DFT results

With r2SCAN, we obtain for tetragonal TiNb$_2$Ge$_2$ [P4/mbm, #127] a bulk modulus K of 176 GPa.

Calculations on tetragonal YAg$_8$Al$_4$ [I4/mmm, #139] with r2SCAN yield an imaginary part of the interband dielectric function at 3 eV of 13 and an imaginary part of the interband dielectric function at 5 eV of 5.1.

With r²SCAN+rVV10, we obtain for NaLiPbSe2 [C2/m] a m$_h$* (∥ b) of 0.99 mₑ, a m*$_h$ (9° off [101]) of 1.2 mₑ and a m*$_h$ (25° off [10$\bar{1}$]) of 2.4 mₑ.

Calculations on monoclinic Cs$_3$Y$_2$NpS$_6$ [C2/m, #12] with r²SCAN+rVV10 yield a calculated electronic band gap of 0.97 eV.

With r2SCAN, we obtain for orthorhombic Ti$_2$Rh$_5$Al [Pbam, #55] an electric field gradient (EFG) V$_{zz}$ at titanium nuclei of -0.72 ×10²¹ V/m², an electric field gradient asymmetry η at the titanium nucleus of 0.23, a magnitude of e²qQ/h at the Ti site of 4.28 MHz, a highest nuclear quadrupole resonance frequency of titanium of 0.913 MHz, an electric field gradient (EFG) V$_{zz}$ at aluminum nuclei of 1.33 ×10²¹ V/m² and an electric field gradient asymmetry η at the aluminum nucleus of 0.55.

In the lab, NiF2 (P42/mnm) shows a C11 of 145 GPa (300 K, ultrasonic pulse superposition), a C12 of 110.4 GPa (300 K, ultrasonic pulse superposition), a C13 of 90.9 GPa (300 K, ultrasonic pulse superposition), a C33 of 220.8 GPa (300 K, ultrasonic pulse superposition), a C44 of 46.5 GPa (300 K, ultrasonic pulse superposition) and a C66 of 99.4 GPa (300 K, ultrasonic pulse superposition). Calculations on rutile NiF2 [P42/mnm] with r²SCAN+U yield an elastic stiffness constant C$_{11}$ of 146 GPa, an elastic stiffness constant C$_{12}$ of 118 GPa, an elastic stiffness constant C$_{13}$ of 95.7 GPa, an elastic stiffness constant C$_{33}$ of 222 GPa, an elastic stiffness constant C$_{44}$ of 45.5 GPa and an elastic stiffness constant C$_{66}$ of 104 GPa.

Calculations on orthorhombic La$_8$InAl$_2$ [Immm, #71] with r2SCAN yield a L* of 85, a redness (a*) of 0.00, a CIELAB b* (+ yellow, − blue) of 1 and a chroma (C*$_{ab}$) of 1.

Calculations on triclinic GdMg$_{11}$FeSi$_{11}$O$_{36}$ [P1, #1] with r2SCAN (remark: the magnetic order is undecided) yield a largest site-resolved magnetic moment of 6.83 Bohr magnetons, a μ$_{0M}$ of 0.04 T and a magnetic energy difference ΔE = E$_{other}$ − E$_{FM}$ (lowest-energy other order) of -1 meV per magnetic atom.